Computed values

[PET-MAD corrected by r²SCAN, by thermodynamic integration] ordered Mg0.625Hg0.375 (P6_3/mcm): heat of fusion by a potential corrected by DFT = 9.4 kJ/mol, relative volume change upon melting from a DFT-corrected interatomic potential = 4.0 %, melting temperature Tm = 788 K; vs experiment: melting point = 835 K
[PET-OMAD-S (machine-learned potential)] zinc-blende cadmium monosulfide (CdS): directionally averaged linear coefficient of thermal expansion (CTE) at room temperature = 3.477 10⁻⁶/K, thermodynamic Grüneisen parameter γth at room temperature = 0.405, heat capacity at room temperature under constant pressure = 46.42 J/(mol K), entropy at 298.15 K = 73.10 J/(mol K); vs experiment: CdS (P63mc): Grüneisen parameter = 0.61 (298 K); CdS (wurtzite, P63mc): linear thermal expansion coefficient = 4 10⁻⁶/K, heat capacity = 47.3 J/(mol K) (300 K), standard entropy = 71 J/(mol K) (298 K)
[PET-OMAD-S (machine-learned potential)] CaMg2Sb2 (P-3m1): entropy at 298.15 K = 181.25 J/(mol K)
[harmonic phonons (r²SCAN+U, with PBEsol+U's Born charges)] rock-salt MnO (Fm-3m): ratio of upper to lower edge of the lowest phonon band gap (r2SCAN+U, 1 if no gap) = 1, r2SCAN+U ZPE = 49.6 meV atom⁻¹, S_vib (298 K, r2SCAN+U) = 46.0 J/(mol K), r2SCAN+U harmonic constant-volume heat capacity at 298 K = 42.8 J/(mol K); vs experiment: standard entropy = 14.27 cal/(mol K) (manganosite, 298.15 K), heat capacity = 45.4 J/(mol K) (298.15 K, evaluated compilation)
[PET-OMAD-S (machine-learned potential)] Al3PSb2 (P3m1): entropy at 298.15 K = 180.60 J/(mol K)
[PBEsol, harmonic] OsSbAs (Pmn2_1): ratio of upper to lower edge frequency of the lowest phonon band gap (PBEsol, 1 if no gap) = 1.03, PBEsol zero-point energy = 32.5 meV atom⁻¹, harmonic lattice entropy at 298 K from PBEsol phonons = 95.1 J/(mol K)
[PET-OMAD-S (machine-learned potential)] ε-zirconium(II) hydride (ZrH2) (I4/mmm), at 5 GPa: lowest optical-branch frequency at the BZ center (negative for an imaginary mode) = 1112 cm^-1, directionally averaged linear coefficient of thermal expansion (CTE) at room temperature = 5.608 10⁻⁶/K, thermodynamic Grüneisen parameter γth at room temperature = 1.421, heat capacity at room temperature under constant pressure = 29.097 J/(mol K), entropy at 298.15 K = 33.36 J/(mol K); vs experiment: ZrH2 (I4/mmm) at ambient pressure: linear thermal expansion coefficient = 9.3 10⁻⁶/K (polycrystal, 297 to 573 K, X-ray diffraction), heat capacity = 31 J/(mol K) (single crystal, 298 K), standard entropy = 35.02 J/(mol K) (298 K)
[PBEsol, quasi-harmonic to first order, at constant pressure] niningerite (magnesium monosulfide) (MgS): Cp at room temperature (PBEsol) = 46.2 J/(mol K); vs experiment: heat capacity = 45.6 J/(mol K) (298 K)
[DFT (PBEsol)] magnesium selenide (MgSe) (Cmc2_1): directionally averaged linear coefficient of thermal expansion (CTE) at room temperature = 3.757 10⁻⁶/K, thermodynamic Grüneisen parameter γth at room temperature = 0.370, heat capacity at room temperature under constant pressure = 46.06 J/(mol K), entropy at 298.15 K = 66.96 J/(mol K); vs experiment: MgSe (phase not stated): standard entropy = 62.8 J/(mol K) (298 K); MgSe (rock salt, Fm-3m): heat capacity = 47.98 J/(mol K) (298 K)
[DFT (PBEsol)] cubic perovskite CsCaF3 (Pm-3m): lowest optical-branch frequency at the BZ center (negative for an imaginary mode) = 85.84 cm^-1, directionally averaged linear coefficient of thermal expansion (CTE) at room temperature = 16.57 10⁻⁶/K, thermodynamic Grüneisen parameter γth at room temperature = 1.288, heat capacity at room temperature under constant pressure = 116.60 J/(mol K), entropy at 298.15 K = 169.55 J/(mol K)
[a learned potential, harmonic, at constant volume, on a structure that the potential relaxed and DFT didn't] NiIr2Be3 (Cmcm), element: Ni: constant-volume heat capacity CV at 298 K (MLIP, harmonic approximation) = 120.6 J/(mol K)
[DFT (PBEsol)] CsCl-type LaTl (Pm-3m): directionally averaged linear coefficient of thermal expansion (CTE) at room temperature = 13.38 10⁻⁶/K, thermodynamic Grüneisen parameter γth at room temperature = 1.569, heat capacity at room temperature under constant pressure = 51.42 J/(mol K), entropy at 298.15 K = 110.90 J/(mol K)
[PET-OMAD, harmonic, on a structure that the potential relaxed and DFT didn't] Ca3Cu2N3 (I4/mmm): upper edge divided by lower edge of the lowest-frequency gap in the phonon spectrum computed with a machine-learning force field (1 without a gap) = 1.67, zero-point energy from a machine-learned potential = 52.1 meV atom⁻¹, vibrational entropy at 298 K from a machine-learning potential = 192.8 J/(mol K)
[PET-OMAD-S (machine-learned potential)] magnesium monoxide (MgO) (Fm-3m), at 3 GPa: directionally averaged linear coefficient of thermal expansion (CTE) at room temperature = 8.942 10⁻⁶/K, thermodynamic Grüneisen parameter γth at room temperature = 1.394, heat capacity at room temperature under constant pressure = 37.20 J/(mol K), entropy at 298.15 K = 26.76 J/(mol K); vs experiment: MgO (Fm-3m) at ambient pressure: linear thermal expansion coefficient = 10.5 10⁻⁶/K (300 K, handbook value), Grüneisen parameter = 1.52 (thermodynamic properties analysis); MgO (cubic, Fm-3m) at ambient pressure: standard entropy = 27 J/(mol K); MgO (rock salt, Fm-3m) at ambient pressure: heat capacity = 37 J/(mol K) (293 K)
[DFT (PBEsol)] cadmium thiogallate (CdGa2S4): lowest optical-branch frequency at the BZ center (negative for an imaginary mode) = 81.34 cm^-1, directionally averaged linear coefficient of thermal expansion (CTE) at room temperature = 7.846 10⁻⁶/K, thermodynamic Grüneisen parameter γth at room temperature = 0.576, heat capacity at room temperature under constant pressure = 157.85 J/(mol K), entropy at 298.15 K = 213.43 J/(mol K); vs experiment: heat capacity = 162 J/(mol K) (300 K), standard entropy = 226.1 J/(mol K) (298 K, heat capacity integration)
[a learned potential, quasi-harmonic to first order, at constant pressure, on a structure that the potential relaxed and DFT didn't] Zr5Ge3B (P63/mcm): constant-pressure heat capacity at room temperature from a machine-learning potential = 205.2 J/(mol K)
[PET-OMAD-S (machine-learned potential)] Na4Br3Cl (Pm-3m): directionally averaged linear coefficient of thermal expansion (CTE) at room temperature = 41.87 10⁻⁶/K, thermodynamic Grüneisen parameter γth at room temperature = 1.714, heat capacity at room temperature under constant pressure = 206.40 J/(mol K), entropy at 298.15 K = 336.48 J/(mol K)
[DFT (PBEsol)] CaAl2Si2-type BaMg2As2: lowest optical-branch frequency at the BZ center (negative for an imaginary mode) = 92.04 cm^-1, directionally averaged linear coefficient of thermal expansion (CTE) at room temperature = 12.78 10⁻⁶/K, linear thermal expansivity normal to the c-axis at room temperature = 11.62 10⁻⁶/K, linear expansion coefficient α∥c at room temperature = 15.08 10⁻⁶/K, thermodynamic Grüneisen parameter γth at room temperature = 1.271, heat capacity at room temperature under constant pressure = 119.30 J/(mol K)
[DFT-LDA] rock-salt burnt lime (CaO): directionally averaged linear coefficient of thermal expansion (CTE) at room temperature = 10.58 10⁻⁶/K, thermodynamic Grüneisen parameter γth at room temperature = 1.552, heat capacity at room temperature under constant pressure = 42.20 J/(mol K), entropy at 298.15 K = 38.34 J/(mol K); vs experiment: linear thermal expansion coefficient = 13.1 10⁻⁶/K, Grüneisen parameter = 1.35 (300 K), heat capacity = 42.8 J/(mol K) (lime, 298 K), standard entropy = 38.1 J/(mol K) (298.15 K)
[PET-OMAD-S (machine-learned potential)] NaYS2 (R-3m), at 0.5 GPa: entropy at 298.15 K = 121.20 J/(mol K)
[DFT (PBEsol)] ordered Sr0.75Ca0.25F2 (Pm-3m): directionally averaged linear coefficient of thermal expansion (CTE) at room temperature = 18.62 10⁻⁶/K, thermodynamic Grüneisen parameter γth at room temperature = 1.752, heat capacity at room temperature under constant pressure = 69.48 J/(mol K), entropy at 298.15 K = 79.26 J/(mol K)
[PBEsol+DMFT at 600 K with a fixed double counting] tetragonal CoSe (P4/nmm), double counting: fixed, kelvin: 600: proportion of states on the magnetic ions at the poorer edge of the DMFT band gap, defined as 0 if the gap is absent or set by a broad band = 0.0 %, electronic heat capacity coefficient by DMFT = 13.6 mJ/(mol K²)
[PET-OMAD-S (machine-learned potential)] ordered W0.5Mo0.5 (P4/nmm): entropy at 298.15 K = 31.19 J/(mol K)
[DFT (PBEsol)] MgZn2Te3 (P3m1): lowest optical-branch frequency at the BZ center (negative for an imaginary mode) = 34.77 cm^-1, directionally averaged linear coefficient of thermal expansion (CTE) at room temperature = 6.471 10⁻⁶/K, linear thermal expansivity normal to the c-axis at room temperature = 7.631 10⁻⁶/K, linear expansion coefficient α∥c at room temperature = 4.151 10⁻⁶/K, thermodynamic Grüneisen parameter γth at room temperature = 0.650, heat capacity at room temperature under constant pressure = 143.52 J/(mol K)